{"compound": "MnNbF6", "space_group": "Fm-3m", "method": "r2SCAN+U", "formation energy [eV/atom]": -3.1}
{"compound": "Li8AmO6", "space_group": "R-3", "method": "DFT-r2SCAN", "formation energy [eV/atom]": -2.2}
{"compound": "IrGe", "space_group": "Pnma", "method": "r2SCAN-L", "formation energy [eV/atom]": -0.3, "lab value": "formation enthalpy = -66.21 kJ/mol (direct synthesis calorimetry)"}
{"compound": "CoGe7", "space_group": "P-3m1", "method": "DFT-r2SCAN", "formation energy [eV/atom]": 0.0}